DFT results

PET-OMAD-S (machine-learned potential) gives LaRhGe₃ in I4mm a V/N of 19.3 Å³ per atom.
r2SCAN gives Sr₂YAlO₅ in P4/mmm a V/N of 13.2 Å³ per atom.
vdW-DF2 predicts that Cu₃SbSe₃ in Pnma has a V/N of 24.4 Å³ per atom. Experiment gives it a volume of 20.70 Å³/atom (diffraction).
PBEsol gives V₂Ag₂C in R3̄m a V/N of 13.2 Å³ per atom.
r2SCAN+rVV10 predicts that DyCo(CN)6·4H2O in Cmcm has a V/N of 11.6 Å³ per atom. As measured, DyCo(CN)6·4H2O (Cmcm) has a volume of 12.08 Å³/atom (300 K, diffraction).
r2SCAN predicts that BaSrCrRuO6 in P63mc has a V/N of 12.8 Å³ per atom.
PBEsol gives NaScAs₂O₇ in C2 a V/N of 13.2 Å³ per atom.
PET-MAD-S 1.6 (machine-learned potential) gives InGa₂As₃ in Pmm2 a V/N of 24.6 Å³ per atom.
HSE06+D3(BJ) predicts that C7H5Br2NO2 in P-1 has a V/N of 12.3 Å³ per atom. Experimentally, it has a volume of 12.35 Å³/atom (293 K, diffraction).
r2SCAN+rVV10 gives indium(III) telluride in I4₁md a V/N of 40.5 Å³ per atom. As measured, In2Te3 (F-43m) has a volume of 35.18 Å³/atom (diffraction).
optB88-vdW predicts that WMoPt₂ in Pmmm has a V/N of 15.6 Å³ per atom.
r2SCAN+D3(BJ) gives InBNAs in Amm2 a V/N of 19.3 Å³ per atom.
r2SCAN predicts that SrPd₄As₂ in Cmmm has a V/N of 18.6 Å³ per atom.
vdW-DF3-opt2 predicts that magnesium silicide in P4/nmm has a V/N of 19.9 Å³ per atom. In the lab, Mg2Si (Fm-3m) shows a volume of 21.22 Å³/atom (diffraction).
r2SCAN+rVV10 gives BaCaAs in I4/mmm a V/N of 32.0 Å³ per atom.
r2SCAN+rVV10 predicts that RbLuHgS₃ in Cmcm has a V/N of 25.9 Å³ per atom.
r2SCAN+rVV10 gives CaTl₂Br₄ in C2/m (remark: doubtful: it relaxed to a cell whose proportions differ from the given one's by over 8%) a V/N of 32.6 Å³ per atom.
r2SCAN gives KNiUS₃ in Cmcm a V/N of 23.1 Å³ per atom.
PBEsol gives nickel oxide in Cmcm a V/N of 8.8 Å³ per atom. Measurements on NiO (Fm-3m) find a volume of 9.11 Å³/atom (diffraction).
r2SCAN predicts that Cs₂Hg₂Te₃ in C2/m has a V/N of 43.3 Å³ per atom.
r2SCAN gives BaVF₆ in R3̄ a V/N of 13.8 Å³ per atom.
r2SCAN gives KBaHfTaO₆ in P4/nmm a V/N of 13.7 Å³ per atom.
SevenNet-l3i5 (machine-learned potential) predicts that K₂TeF₂Cl₄ in I4/mmm has a V/N of 27.2 Å³ per atom.
HSE06 predicts that tungsten trioxide in Pbcn has a V/N of 13.8 Å³ per atom. Measurements on WO3 (P21/c) find a volume of 13.24 Å³/atom (diffraction).